1. C4H12Cl3N4O2Rh [P-1]: r²SCAN+rVV10 theoretical Eg (direct) 2.89 eV
2. RuSr3O6 [No. 14]: HSE06 hybrid DFT theoretical Eg (direct) 1.31 eV
3. InCrS3 [Cmc21]: r²SCAN+rVV10 theoretical Eg (direct) 1.66 eV
4. Na2ZnSe2 [Ibam]: HSE06 hybrid DFT theoretical Eg (direct) 2.95 eV, theoretical electronic band gap Eg with SOC included 2.82 eV [lab value: band gap 2.9 eV (powder, diffuse reflectance)]
5. Bi14Mo5O36 [C2]: HSE06 hybrid DFT theoretical Eg (direct) 3.82 eV, theoretical electronic band gap Eg with SOC included 3.58 eV, crystallographic density Dx 7.84 g/cm^3, formation energy ΔEcp relative to the most competing phases 1 meV/atom
6. NO22Zr6S5F15 [No. 1]: HSE06 hybrid DFT theoretical Eg (direct) 4.03 eV, theoretical electronic band gap Eg with SOC included 4.03 eV
7. C12H16F6O6 [No. 18]: HSE06 hybrid DFT theoretical Eg (direct) 7.12 eV, theoretical electronic band gap Eg with SOC included 7.07 eV
8. AlNaSeS [No. 9]: r2SCAN meta-GGA theoretical Eg (direct) 3.79 eV